First-principles data

According to r2SCAN meta-GGA, a-Fe-Si-P-Zr (20 at.% Si, 5 at.% P and 5 at.% Zr, balance Fe) (remark: a learned potential made the glass) has a cv (harmonic, 100 K) of 0.240 J/(g K), a cv (harmonic, 150 K) of 0.336 J/(g K), a cv (harmonic, 200 K) of 0.390 J/(g K), a cv (harmonic, 250 K) of 0.420 J/(g K), a cv (harmonic, 300 K) of 0.439 J/(g K) and a cv (harmonic, 400 K) of 0.460 J/(g K). At the GFN1-xTB (tight binding) level, wurtzite BP (P63mc) shows a lowest q = 0 optical phonon frequency ν_opt (minus sign if imaginary) of 191.6 1/cm. At the r2SCAN meta-GGA level, Fe3Ti (P4/mmm) shows a d ln μ/d ln V of the magnetic moment μ of 1.02. In the lab, Cu3SbSe3 (Pnma) shows a formation enthalpy of -164 kJ/mol (at 298 K, by electromotive force measurements). According to r2SCAN+D3, bytízite (Cu3SbSe3) has a formation energy per atom of -0.16 eV/atom. At the HSE06 hybrid DFT level, Gd3AsSe2 (Immm) shows a calculated Eg of 0.00 eV. According to r2SCAN meta-GGA, CaN4Zr3 (Pm-3m) has a difference in %R between polarizations (λ = 633 nm) of 0 points, an avg. imaginary dielectric constant from band-to-band transitions (800–2500 nm) of 2.1, a mean absorption cross section per unit volume of a small sphere in water at wavelengths from 700 to 1350 nm of 9.4 μm² per μm³ and a mean absorption cross section per unit volume of a small sphere in water at wavelengths from 400 to 700 nm of 31.8 μm² per μm³. According to r2SCAN meta-GGA, Au2La2Y (P4/mbm) has an average volume per atom of 28.2 A^3/atom. At the r2SCAN+rVV10 level, Bi2CaSrZn (Cmc21) shows a Zn a-axis RMS displacement at 298 K of 0.111 angstrom, a root mean square displacement (RMSD) of Zn along the crystallographic b axis at 298 K of 0.128 angstrom, a r.m.s. amplitude of thermal vibration of Zn along the c-axis at T = 298 K of 0.136 angstrom, a Bi a-axis RMS displacement at 298 K of 0.094 angstrom, a root mean square displacement (RMSD) of Bi along the crystallographic b axis at 298 K of 0.102 angstrom and a r.m.s. amplitude of thermal vibration of Bi along the c-axis at T = 298 K of 0.120 angstrom. At the r2SCAN meta-GGA level, O4SnTi (Cm) shows a Ti a-axis RMS displacement at 298 K of 0.066 angstrom, a root mean square displacement (RMSD) of Ti along the crystallographic b axis at 298 K of 0.072 angstrom, a r.m.s. amplitude of thermal vibration of Ti along the c-axis at T = 298 K of 0.070 angstrom, a Sn a-axis RMS displacement at 298 K of 0.055 angstrom, a root mean square displacement (RMSD) of Sn along the crystallographic b axis at 298 K of 0.060 angstrom and a r.m.s. amplitude of thermal vibration of Sn along the c-axis at T = 298 K of 0.059 angstrom. At the HSE06 hybrid DFT level, K2O8PrRbV2 (P-3m1) (remark: 4f levels left out) shows a calculated Eg of 4.98 eV. At the r2SCAN meta-GGA level, inverse Heusler Fe2GeRh shows an imaginary part of the interband dielectric function at 3 eV of 16 and an imaginary part of the interband dielectric function at 5 eV of 9.6. At the r2SCAN with HSE06 band edges level, a Ca self-interstitial (Ca_i) in CaO3Sr2 (P-3m1) (optimal growth conditions for forming the defect) (remark: further charges may be stable) shows an energy of formation for net charge +2 with the electron chemical potential at the VBM of -2.60 eV.